Calculated properties

| Formula | Symmetry | Functional | Formation energy [eV per atom] | measured |
|---|---|---|---|---|
| TlAgTe2 | I-4m2 | LDA | 0.02 | formation enthalpy -71.51 kJ/mol (298 K, EMF) |